Within r2SCAN, Sr2HfIrO6 in Fm-3m is found to have a theoretical E<sub>gap</sub> with SO coupling of 0.00 eV.

Within r2SCAN, Ta3Zn4 in I4/mmm is found to have an ε<sub>2</sub> at 0.5 eV excluding the intraband (Drude) term of 64, an ε<sub>2</sub> at 0.75 eV excluding the intraband (Drude) term of 36, an ε<sub>2</sub> at 1 eV excluding the intraband (Drude) term of 27, an ε<sub>2</sub> at 1.25 eV excluding the intraband (Drude) term of 24, an ε<sub>2</sub> at 1.5 eV excluding the intraband (Drude) term of 20 and an ε<sub>2</sub> at 2 eV excluding the intraband (Drude) term of 18.

Tm<sub>2</sub>(CN<sub>2</sub>)<sub>3</sub> in R-3c, rhombohedral was studied in HSE06 (remark: 4f moments left out), where its net magnetization equals 0.00 μ_B/atom.

CaCuZnGa<sub>2</sub> in I-4m2, tetragonal was studied in r2SCAN, where its Bader partial charge averaged over Ca sites equals 1.40 e, its Bader partial charge averaged over Cu sites equals -0.38 e, its Bader partial charge averaged over Zn sites equals -0.16 e and its Bader partial charge averaged over Ga sites equals -0.43 e.

Within WC, Sr<sub>2</sub>ZnSe<sub>2</sub>F<sub>2</sub> in P-4m2, tetragonal is found to have a polycrystalline shear modulus in the Voigt-Reuss-Hill approximation of 32.71 GPa, a Hill-averaged Young's modulus of 82.77 GPa, a single-crystal elastic constant C11 of 119.0 GPa, a single-crystal elastic constant C12 of 25.64 GPa and a single-crystal elastic constant C13 of 42.18 GPa.

Within PBEsol, NaNiO<sub>2</sub> in P2/c, monoclinic (constrained to the NaMnO<sub>2</sub> lattice) is found to have a largest atomic spin magnetic moment of 0.260 μ_B. Experimentally, unstrained NaNiO2 (monoclinic Jahn-Teller distorted layered structure, C2/m) has an ordered moment of 1 μB (powder, for Ni, neutron diffraction).

Within r2SCAN+rVV10, Na<sub>2</sub>MgSiS<sub>4</sub> in Pc, monoclinic is found to have a net magnetization of 0.00 μ_B/atom.

Within r2SCAN, Ca2RhPtN in P4/mmm is found to have an ε<sub>2</sub> at 3 eV excluding the intraband (Drude) term of 6.3 and an ε<sub>2</sub> at 5 eV excluding the intraband (Drude) term of 3.6.